DFT results

With DFT (PBE), we obtain for LaPt4Si2 in P42/mnm an average volume per atom of 17.3 Å³ per atom. Calculations on orthorhombic perovskite calcium hafnium oxide with r2SCAN meta-GGA yield an average volume per atom of 12.7 Å³ per atom. Calculations on Hf2ZnH2 in I4/mmm with r2SCAN meta-GGA yield an average volume per atom of 12.3 Å³ per atom. Calculations on KVW2O9 in Cmm2 with r2SCAN meta-GGA yield an average volume per atom of 13.8 Å³ per atom. Calculations on KCeNi2P2 in P-3m1 with r2SCAN meta-GGA yield an average volume per atom of 19.7 Å³ per atom. Experiment gives ThCu2P2 (P-3m1) a volume of 18.18 Å³/atom (diffraction). With r2SCAN meta-GGA, we obtain for ThCu2P2 in P4/nmm an average volume per atom of 16.4 Å³ per atom. Calculations on Ca5Sn2As6 in Pbam with r2SCAN meta-GGA yield an average volume per atom of 25.9 Å³ per atom. In the lab, SrS (Fm-3m) shows a volume of 27.14 Å³/atom (diffraction). With DFT (PBE), we obtain for rock-salt strontium sulphide an average volume per atom of 27.8 Å³ per atom.